{"compound": "Sr6Ge2N", "space_group": "P2_1/c", "method": "DFT-r2SCAN", "bulk modulus B_0 [GPa]": 26}
{"compound": "rhombohedral Sb2Te3", "lab value": "bulk modulus 36.1 GPa (alpha, rhombohedral, powder, equation of state from earlier experiments)", "method": "r2SCAN+rVV10", "bulk modulus B_0 [GPa]": 31}
{"compound": "Cd3InGa2As3S3", "space_group": "Pmm2", "method": "DFT-r2SCAN", "bulk modulus B_0 [GPa]": 62}
{"compound": "CaAg2S2", "space_group": "P-3m1", "method": "DFT-PBEsol", "bulk modulus B_0 [GPa]": 71}
{"compound": "RhZn7", "space_group": "Fm-3m", "method": "DFT-r2SCAN", "bulk modulus B_0 [GPa]": 124}
{"compound": "gupeiite (Fe3Si)", "method": "vdW-DF2", "bulk modulus B_0 [GPa]": 187}
{"compound": "V11Rh", "space_group": "Immm", "method": "DFT-r2SCAN", "bulk modulus B_0 [GPa]": 206}
{"compound": "Y8Si3Te4Se", "space_group": "R-3m", "method": "r2SCAN+rVV10", "bulk modulus B_0 [GPa]": 69}